composition	unit-cell volume (measured)
Li2O (Fm-3m, Z = 4, diffraction)	98.8 Å³, or 8.23 Å³ per atom
CeMgSn (Pnma, Z = 4, powder X-ray diffraction)	326.5 Å³, or 27.20 Å³ per atom
Na2MgAlF7 (Imm2, 44 atoms per cell, diffraction)	512 Å³, or 11.64 Å³ per atom
Ba2MnTeO6 (cubic ordered perovskite, Fm-3m, Z = 4)	549.4 Å³, or 13.73 Å³ per atom